According to HSE06@PBE, calcite-type zinc(II) carbonate has a computed band gap of 5.8 eV. At the r²SCAN level, RhRuSb₂ (space group P2₁) shows an energy of formation of -0.1 eV per atom. When YB2 (P6/mmm) at ambient pressure is measured, the volume is 11.98 Å³/atom (diffraction). At the PBEsol level, AlB2-type yttrium diboride (at 3 GPa) shows a volume of 12 Å³ per atom. According to mBJ, Na2AlInSi4O12 (space group C2) (+2.4% biaxial strain in the (001) plane) has a hole mass (harmonic mean over directions) of 4.359 m_e. According to a calculation of effective masses (r2SCAN on HSE06+D3's structure, without spin-orbit coupling), HfSeS (space group R3m) has a mean hole mass of 0.44 mₑ, a density-of-states mass of the electrons of 1.27 mₑ, an electron mass in the lightest direction of 0.35 mₑ, an electron mass in the heaviest direction of 0.63 mₑ, an electrons' distance to the next band at their edge of 3.22 eV and a density-of-states mass of the holes of 1.00 mₑ. According to r2SCAN+rVV10, ThCuSrPS₂ (space group Cmcm) has a volume of 23 Å³ per atom. According to PBEsol, quasi-harmonic to first order, MoNb₂Si₂ (space group P4/mbm) has a mean linear thermal expansion at 300 K by PBEsol of 6.9 10⁻⁶/K, a mean linear thermal expansion from 300 to 1000 K by PBEsol of 7.6 10⁻⁶/K and a mean Grüneisen parameter at 300 K by PBEsol of 1.82. At the r2SCAN, from the Fermi surface level, Zr5ZnSb3 (space group P63/mcm) shows a mean plasma frequency of 2.46 eV.